Researchers measured ZrIr (B2, Pm-3m, 2 atoms per cell) and found that its cell volume is 37 Å³. When KAlS2O8 (P321, Z = 1, diffraction) is measured, the cell volume is 153 Å³.